According to r²SCAN+rVV10, PuCI (C2/m, no. 12) has a cohesive energy (E_coh) of 5.17 eV per atom, an electronic density of states at the Fermi level N(E_F) of 0.19 per eV per atom, a bare electronic specific heat coefficient γ of 1.38 mJ/(mol K²), a theoretical density of 8.66 g/cm^3 and a ΔH_f (incl. SOC) of -0.878 eV per atom. At the DFT (r2SCAN) level, PtCuO₂ (Pmmm, no. 47) shows a distance to the convex hull of 62 meV/atom, a cohesive energy (E_coh) of 4.42 eV per atom, an electronic density of states at the Fermi level N(E_F) of 0.34 per eV per atom, a bare electronic specific heat coefficient γ of 3.24 mJ/(mol K²), a theoretical density of 10.15 g/cm^3 and a ΔH_f (incl. SOC) of -0.611 eV per atom. At the DFT (r2SCAN) level, RuCoMgP₂ (I4̄m2, no. 119) shows a distance to the convex hull of 57 meV/atom, a cohesive energy (E_coh) of 4.51 eV per atom, an electronic density of states at the Fermi level N(E_F) of 0.30 per eV per atom, a bare electronic specific heat coefficient γ of 3.50 mJ/(mol K²) and a theoretical density of 5.96 g/cm^3. Measurements on KBr (Fm-3m) find a linear thermal expansion coefficient of 43 10⁻⁶/K (293 to 333 K), a Grüneisen parameter of 1.49 (283 K), a heat capacity of 12.82 cal/(mol K) (298 K) and a standard entropy of 95.9 J/(mol K) (298.15 K, evaluated compilation). According to PET-OMAD-S (machine-learned potential), B1 KBr has a direction-averaged CLTE at room temperature of 42.28 ppm/K, a macroscopic Grüneisen parameter at room temperature of 1.632, an isobaric heat capacity C_p at room temperature of 52.14 J/(mol K) and a S(298.15 K) of 97.72 J/(mol K). At the DFT (r2SCAN) level, Ni₃CoSc₂Si₄ (P4̄m2, no. 115) shows a distance to the convex hull of 4 meV/atom, a cohesive energy (E_coh) of 5.32 eV per atom, an electronic density of states at the Fermi level N(E_F) of 0.43 per eV per atom, a bare electronic specific heat coefficient γ of 10.1 mJ/(mol K²) and a theoretical density of 5.35 g/cm^3. According to DFT (r2SCAN), Ga₂Ni₂Mg₃ (Pbcm, no. 57) has a distance to the convex hull of 32 meV/atom, a cohesive energy (E_coh) of 3.17 eV per atom, an electronic density of states at the Fermi level N(E_F) of 0.37 per eV per atom, a bare electronic specific heat coefficient γ of 6.02 mJ/(mol K²) and a theoretical density of 4.81 g/cm^3. According to PBEsol+DMFT, TaCo₂Si₂ (I4/mmm, no. 139) has a Sommerfeld constant of 5.955 mJ/(mol K²). At the DFT (r2SCAN) level, GaNi₆V (P4/mmm, no. 123) shows a distance to the convex hull of 0.0 meV/atom, a cohesive energy (E_coh) of 4.71 eV per atom, an electronic density of states at the Fermi level N(E_F) of 0.19 per eV per atom, a bare electronic specific heat coefficient γ of 3.60 mJ/(mol K²) and a theoretical density of 8.98 g/cm^3. At the DFT (r2SCAN) level, AlZrRh₂ (P4/mmm, no. 123) shows a distance to the convex hull of 87 meV/atom, a cohesive energy (E_coh) of 6.00 eV per atom, an electronic density of states at the Fermi level N(E_F) of 0.51 per eV per atom, a bare electronic specific heat coefficient γ of 4.76 mJ/(mol K²) and a theoretical density of 8.75 g/cm^3. According to r²SCAN+rVV10, Cs3ZnBr5 (I4/mcm) has a constant-volume heat capacity (Cv, 50 K) of 150.3 J/(mol K), a constant-volume heat capacity (Cv, 100 K) of 194.4 J/(mol K), a constant-volume heat capacity (Cv, 200 K) of 215.1 J/(mol K), a constant-volume heat capacity (Cv, 298 K) of 220.5 J/(mol K), a constant-volume heat capacity (Cv, 600 K) of 223.2 J/(mol K) and a constant-volume heat capacity (Cv, 1000 K) of 224.1 J/(mol K). In experiments on Cr5Si3 (I4/mcm), the standard entropy is 40.4 cal/(mol K) (298 K). At the DFT (r2SCAN) level, tetragonal Cr₅Si₃ shows a vibrational entropy S_vib at T = 50 K of 4.0 J/(mol K), a vibrational entropy S_vib at T = 100 K of 32.0 J/(mol K), a vibrational entropy S_vib at T = 200 K of 108.0 J/(mol K), a vibrational entropy S_vib at T = 298 K of 171.2 J/(mol K), a vibrational entropy S_vib at T = 600 K of 299.2 J/(mol K) and a vibrational entropy S_vib at T = 1000 K of 399.2 J/(mol K). According to DFT (r2SCAN), Ir₇Mg₄Sb₆ (Im3̄m, no. 229) has a distance to the convex hull of 64 meV/atom, a cohesive energy (E_coh) of 4.60 eV per atom, an electronic density of states at the Fermi level N(E_F) of 0.22 per eV per atom, a bare electronic specific heat coefficient γ of 9.0 mJ/(mol K²), a theoretical density of 11.66 g/cm^3 and a ΔH_f (incl. SOC) of -0.335 eV per atom.